With PBEsol, we obtain for GeS2 in I-42d (-1.2% biaxial strain in the (110) plane) (remark: without LO-TO splitting) a maximum zone-center phonon frequency (no LO-TO splitting) of 400 1/cm.

With r2SCAN, we obtain for Cd₃SeSnTe₃ in R3m (remark: without LO-TO splitting) a maximum zone-center phonon frequency (no LO-TO splitting) of 158 1/cm.

Calculations on Al₄Mo₂Y in I4/mmm with MACE-MPA-0 (machine-learned potential) (remark: without LO-TO splitting) yield a maximum zone-center phonon frequency (no LO-TO splitting) of 304 1/cm.

With MACE-MPA-0 (machine-learned potential), we obtain for Ru₂V in Immm (same cell size and shape as VNi₂) (remark: without LO-TO splitting) a maximum zone-center phonon frequency (no LO-TO splitting) of 329 1/cm.

With PBEsol, we obtain for AlC₂Nb₂ in Immm (same cell size and shape as ZrNb₂C₂) (remark: without LO-TO splitting) a maximum zone-center phonon frequency (no LO-TO splitting) of 573 1/cm.

Calculations on InRh₃Se₂Sn in R3̄m with r2SCAN (remark: without LO-TO splitting) yield a maximum zone-center phonon frequency (no LO-TO splitting) of 297 1/cm.

With HSEsol, we obtain for indium diiodide in Pnna (remark: without LO-TO splitting) a maximum zone-center phonon frequency (no LO-TO splitting) of 196 1/cm.

Calculations on In₂MgTi in P4/mmm with r2SCAN (remark: without LO-TO splitting) yield a maximum zone-center phonon frequency (no LO-TO splitting) of 252 1/cm.

Calculations on F₇In₃Se in P3m1 with r2SCAN+rVV10 (remark: without LO-TO splitting) yield a maximum zone-center phonon frequency (no LO-TO splitting) of 459 1/cm.

Calculations on C₃Hf₃Ti₂W in P3m1 with PBEsol (remark: without LO-TO splitting) yield a maximum zone-center phonon frequency (no LO-TO splitting) of 636 1/cm.

With PET-OMat-S+D3(BJ) (machine-learned potential), we obtain for CsGeP in P3m1 (remark: without LO-TO splitting) a maximum zone-center phonon frequency (no LO-TO splitting) of 319 1/cm.

With PBEsol, we obtain for In5Ga2Sb3As4 in R3m (remark: without LO-TO splitting) a maximum zone-center phonon frequency (no LO-TO splitting) of 240 1/cm.

With PBEsol, we obtain for As₂CsPb₂Rb in C2/m (remark: doubtful: it relaxed to a cell whose proportions differ from the given one's by over 8%; without LO-TO splitting) a maximum zone-center phonon frequency (no LO-TO splitting) of 174 1/cm.

With r2SCAN, we obtain for CrB-type YSi in Cmcm (-1.5% biaxial strain in the (100) plane) (remark: without LO-TO splitting) a maximum zone-center phonon frequency (no LO-TO splitting) of 359 1/cm.

Calculations on AlAuNb₂ in I4/mmm with PBEsol (remark: without LO-TO splitting) yield a maximum zone-center phonon frequency (no LO-TO splitting) of 317 1/cm.

With r2SCAN+U, we obtain for Sr3FeGe2O9 in P-3m1 (remark: has imaginary modes; without LO-TO splitting) a maximum zone-center phonon frequency (no LO-TO splitting) of 776 1/cm.

Calculations on InY₂Zn in Fm3̄m (+0.5% biaxial strain parallel to (110)) with r2SCAN (remark: without LO-TO splitting) yield a maximum zone-center phonon frequency (no LO-TO splitting) of 154 1/cm.

With r2SCAN+rVV10, we obtain for Ge₂PtS₂Te₂ in C2/m (remark: without LO-TO splitting) a maximum zone-center phonon frequency (no LO-TO splitting) of 347 1/cm.

With r2SCAN+rVV10, we obtain for Li2C6H4O8S2·2H2O in P-1 (remark: without LO-TO splitting) a maximum zone-center phonon frequency (no LO-TO splitting) of 3551 1/cm.

With r2SCAN+D3(BJ), we obtain for C₁₈H₁₂N₂O₂ in C2 (remark: without LO-TO splitting) a maximum zone-center phonon frequency (no LO-TO splitting) of 3240 1/cm.

With SevenNet-l3i5 (machine-learned potential), we obtain for FeGaMn in Pnma (remark: without LO-TO splitting) a maximum zone-center phonon frequency (no LO-TO splitting) of 268 1/cm.

With r2SCAN, we obtain for CdTe₂Zn in Pmc2₁ (remark: without LO-TO splitting) a maximum zone-center phonon frequency (no LO-TO splitting) of 176 1/cm.

Calculations on Ba₄SnTe₅ in I4 with r2SCAN+rVV10 (remark: without LO-TO splitting) yield a maximum zone-center phonon frequency (no LO-TO splitting) of 119 1/cm.

Calculations on reidite (ZrSiO4) in I41/a with r2SCAN (remark: without LO-TO splitting) yield a maximum zone-center phonon frequency (no LO-TO splitting) of 890 1/cm. Measurements on it find a highest zone-centre phonon of 887 cm⁻¹ (298 K, Raman).